Computed values

Q: What does HSE06 hybrid DFT give for a complex of Y incorporated on the Hf sublattice and Sc incorporated on the Hf sublattice in ferroelectric orthorhombic hafnia?
A: The association energy (E_F = E_v + E_g/2, > 0 is attractive) is -0.13 eV and the association energy (n-type limit, E_F = E_c, > 0 is attractive) is -0.13 eV.

Task: estimate the r2SCAN+SOC result for thallium indium disulfide-III [#194] (remark: The undoped crystal's own electrons and holes change the coefficient by 10 μV/K or more up to 10¹⁸ per cm³ at 600 K and up to 10¹⁹ at 900 K, and the second set's often at heavier doping and lower temperature too. Those values hang on the gap, and on giving electrons and holes the same relaxation time. r2SCAN usually makes a gap too narrow. HSE06 gives these bands a gap of 0.82 eV).
Answer: Seebeck coefficient S of the undoped material at 600 K -55 μV/K

Task: estimate the r2SCAN meta-GGA result for Ba2Pt4Ga3Sn [#115].
Answer: second-order elastic constant C11 131 GPa, second-order elastic constant C12 70.8 GPa, second-order elastic constant C13 76.6 GPa and second-order elastic constant C33 128 GPa

Q: What does r2SCAN meta-GGA give for Zr5BiAs2 [#140]?
A: The Drude plasma frequency is 2.08 eV, the v_F,rms is 2.70 ×10⁵ m/s, the ρ_0λ product is 33.1 ×10⁻¹⁶ Ω m², the minimum plasma frequency is 1.92 eV, the ω_p,max is 2.39 eV and the resistivity × MFP along the best axis is 27.4 ×10⁻¹⁶ Ω m².

Q: What does r2SCAN+rVV10 give for RbSrAs [#129]?
A: The computed band gap is 1.31 eV.

Task: estimate the r2SCAN+rVV10 with HSE06 band edges result for the Te self-interstitial in ordered Cd0.5Zn0.5Te [#8].
Answer: E(1+/0) - E_VBM 0.35 eV and E_CBM - E(1+/0) 1.49 eV

Q: What does DFT (PBEsol) give for Ni2As [#225]?
A: The atomic volume is 13.1 Å³ per atom.

Q: What does r2SCAN meta-GGA give for Sc3RuB7 [Cmcm]?
A: The interband contribution to ε_2 at 3 eV is 14 and the interband contribution to ε_2 at 5 eV is 8.9.

Task: estimate the r2SCAN+rVV10 shifted to the HSE06 gap result for Fr2PdS2 [#71].
Answer: computed E_onset − E_g 0.70 eV, direct absorption onset at α = 10 μm⁻¹ 3.28 eV, absorption coefficient at 589 nm from direct transitions 0.00 per μm and ideal PCE at 0.5 μm absorber thickness (direct transitions only) 5.5 %

Q: What does r2SCAN+rVV10 give for Ga4Te3 [Pnnm]?
A: The occupied Te 5p band center relative to the valence band maximum is -3.07 eV.

Task: estimate the HSE06 hybrid DFT result for ordered Ga0.25Al0.75N [#156] (at 10 GPa).
Answer: computed band gap 5.09 eV
Measurements on Ga0.25Al0.75N (alloy, wurtzite, P63mc) find a band gap of 5.25 eV (film, 300 K, deep-UV photoluminescence).

Task: estimate the PET-OMat-S (machine-learned potential) result for MgNbNi2 [#225].
Answer: lowest zone-center optical phonon frequency (negative if imaginary) 112.4 cm^-1

Q: What does r2SCAN meta-GGA give for RhAl3 [#194]?
A: The bulk modulus K is 148 GPa.

Task: estimate the r2SCAN meta-GGA result for Y3Ir8In [#160].
Answer: absorptive part ε_2 of the interband dielectric function averaged from 800 to 2500 nm 56

Q: What does r2SCAN meta-GGA give for Ba2PdAu2 [C2/m]?
A: The mean Bader atomic volume of barium is 28.3 Å^3, the mean Bader atomic volume of palladium is 27.0 Å^3 and the mean Bader atomic volume of gold is 33.2 Å^3.

Task: estimate the r2SCAN+rVV10 result for Ag incorporated on the W sublattice in D019 WCo3 [#194] (1 in 6).
Answer: D(E) averaged from about 0.4 eV below to about 0.4 eV above E_F 0.761 states/eV per atom, spin polarization around the Fermi energy -32.75 %, total spin moment per cell 15 μ_B and largest atomic spin magnetic moment 1.324 μ_B